In the lab, LaZn5 (P6/mmm) shows a formation enthalpy of -188 kJ/mol (at 298 K, by solution calorimetry in tin).
Task: estimate the GGA-PBE result for hexagonal LaZn₅ (P6/mmm, hexagonal).
Answer: E_form -0.34 eV per atom

Task: estimate the r²SCAN result for orthorhombic WVO₃F₂ (Cmcm, orthorhombic).
Answer: highest spin moment of any atom 2.550 μ_B

Task: estimate the HSE result for LiSnBO3 (P-1).
Answer: calculated smallest direct band-gap energy Eg,dir 3.99 eV

Task: estimate the r²SCAN result for tetragonal FeCo₂PdN (P4/mmm, tetragonal).
Answer: largest local moment 2.83 μ_B, magnetization 1.40 T, magnitude of the spin polarization at the Fermi level 75 % and FM stabilisation energy against the most favourable competing order 84 meV per magnetic atom

Task: estimate the r²SCAN+rVV10 result for rhombohedral RbLa(CN₂)₂ (R3̄m, rhombohedral).
Answer: volume 18.7 Å3/atom

Q: What does r²SCAN+rVV10 give for trigonal Zr₄NCl₆ (P3̄m1, trigonal)?
A: The E_form is -2.04 eV per atom.

Task: estimate the GGA-PBEsol result for antifluorite Na₂S (Fm3̄m, cubic).
Answer: VRH Poisson's ratio 0.241, vL (polycrystal) 5.373 km s⁻¹, polycrystalline transverse sound velocity 3.137 km s⁻¹ and Debye temperature from elastic wave velocities 364.5 K

Q: What does GGA-PBEsol give for hexagonal TiAgZn (P6₃/mmc, hexagonal)?
A: The E_form is -0.10 eV per atom.

Q: What does r²SCAN+U give for orthorhombic FeVO₃ (Cmcm, orthorhombic)?
A: The E_form is -2.08 eV per atom.

Task: estimate the r²SCAN result for trigonal TaSiC₂ (P3m1, trigonal) (P3m1 order with 12% unlike pairs) (remark: doubtful: it includes the strain energy of another functional's geometry).
Answer: energy difference ΔE with respect to the P3m1 arrangement having 25% dissimilar-atom pairs -46.19 meV per atom

Q: What does r²SCAN give for tetragonal YbAl₂O₄Cl (P4/mmm, tetragonal)?
A: The calculated density is 5.17 g/cm³, the decomposition energy ΔEd (compound minus competing phases) is 527 meV per atom and the cohesive energy (E_coh) is 5.42 eV per atom.

Task: estimate the r²SCAN result for tetragonal NpZrF₈ (I4₁22, tetragonal).
Answer: magnetization M 0.30 μB/atom

Q: What does r²SCAN give for monoclinic NaLiThTeO₆ (P2₁, monoclinic)?
A: The calculated smallest direct band-gap energy Eg,dir is 4.00 eV.

Q: What does r²SCAN give for orthorhombic RbCuS₂ (Cmcm, orthorhombic)?
A: The calculated density is 2.76 g/cm³, the decomposition energy ΔEd (compound minus competing phases) is 63 meV per atom and the cohesive energy (E_coh) is 3.32 eV per atom.

Task: estimate the r²SCAN+rVV10 result for monoclinic KBOS (Cc, monoclinic).
Answer: E_form -1.78 eV per atom

Q: What does GGA-PBE give for VOF (P21/c)?
A: The largest local moment is 1.50 μ_B, the magnetization is 0.69 T, the magnitude of the spin polarization at the Fermi level is 100 % and the FM stabilisation energy against the most favourable competing order is 1 meV per magnetic atom.

Q: What does SevenNet-l3i5+D3(BJ) (machine-learned potential) give for a sheet of GeP (C2/m) (2 layers)?
A: The cleaving energy is 0.54 J/m².

Q: What does GGA-PBEsol give for BaGaSiH (P3m1)?
A: The calculated Eg is 0.44 eV.

Experiment gives Mg3Sb2 (P-3m1) at ambient pressure a volume of 26.18 Å³/atom (diffraction).
Task: estimate the PBE+D4 result for trigonal Mg₃Sb₂ (at 4 GPa).
Answer: volume 24.4 Å3/atom

Task: estimate the WC result for TiTaCN (P3m1) (on the lattice of ZrTaCN).
Answer: calculated Eg 0.00 eV

Task: estimate the r²SCAN+U result for monoclinic KYCo₂O₅ (P2/c, monoclinic).
Answer: volume 13.8 Å3/atom

Task: estimate the r²SCAN+rVV10 result for Ta2Si3Te (Cmcm).
Answer: calculated density 8.89 g/cm³, decomposition energy ΔEd (compound minus competing phases) 124 meV per atom, cohesive energy (E_coh) 5.97 eV per atom and Fermi-level density of states 0.32 per eV per atom

As measured, unstrained CdTe (cubic, F-43m) has a band gap of 1.45 eV.
Q: What does GW (G0W0 from PBEsol) give for zincblende CdTe (F4̄3m, cubic) (+1% biaxial strain in the (001) plane)?
A: The calculated minimum direct band gap is 1.252 eV.

Task: estimate the r²SCAN result for orthorhombic Sm₉S₈F₁₁ (Imm2, orthorhombic).
Answer: E_form -3.50 eV per atom

Q: What does GGA-PBEsol give for cubic AuCdSn (F4̄3m, cubic)?
A: The resistivity of a square wire of width 8 nm at 300 K is 21.7 μΩ cm.

Q: What does GGA-PBEsol give for tetragonal TiW₂ (I4/mmm, tetragonal)?
A: The density of states N(E) averaged over approximately EF ± 0.2 eV is 0.935 states/eV per atom, the Fermi velocity averaged over the Fermi surface is 4.458 10⁵ m/s, the arithmetic mean of the Voigt and Reuss shear moduli is 64.77 GPa, the Young's modulus (Voigt–Reuss–Hill average) is 177.5 GPa, the C11 is 357.8 GPa and the C12 is 166.9 GPa.

In experiments on SiC (P63mc), the volume is 10.34 Å³/atom (8-layer polytype, diffraction).
Q: What does RPBE give for 8H-SiC (P6₃mc, hexagonal) (started as P63mc (form 2))?
A: The volume is 10.7 Å3/atom.

As measured, LaAs (Fm-3m) has a volume of 28.72 Å³/atom (diffraction).
Task: estimate the SCAN result for B1 LaAs.
Answer: volume 29.6 Å3/atom

As measured, Cs3Mo2Cl9 (P63/mmc) has a volume of 29.37 Å³/atom (diffraction).
Q: What does GGA-PBE give for rhombohedral Cs₃Mo₂Cl₉ (R3m, rhombohedral)?
A: The volume is 31.7 Å3/atom.

In experiments on NiCO3 (R-3c), the density is 4.389 g/cm³ (rhombohedral).
Task: estimate the GGA-PBE result for calcite-type NiCO₃.
Answer: calculated density 4.27 g/cm³, decomposition energy ΔEd (compound minus competing phases) 39 meV per atom and cohesive energy (E_coh) 5.50 eV per atom

Task: estimate the GGA-PBEsol result for tetragonal InAlP₂ (P4̄m2, tetragonal).
Answer: wavenumber of the lowest-lying optical phonon at the Brillouin zone centre (negative if imaginary) 96.48 cm⁻¹, average lattice thermal conductivity at 300 K 34.61 W/(m·K), lattice contribution to the thermal conductivity normal to the c axis at 300 K 38.13 W/(m·K), lattice thermal conductivity κL along c at 300 K 27.59 W/(m·K) and isotropic average of the lattice thermal conductivity tensor at 300 K in the absence of isotopic disorder 34.70 W/(m·K)

Task: estimate the r²SCAN+rVV10 result for trigonal NaTl₂CrCl₆ (P3̄m1, trigonal).
Answer: calculated Eg 2.68 eV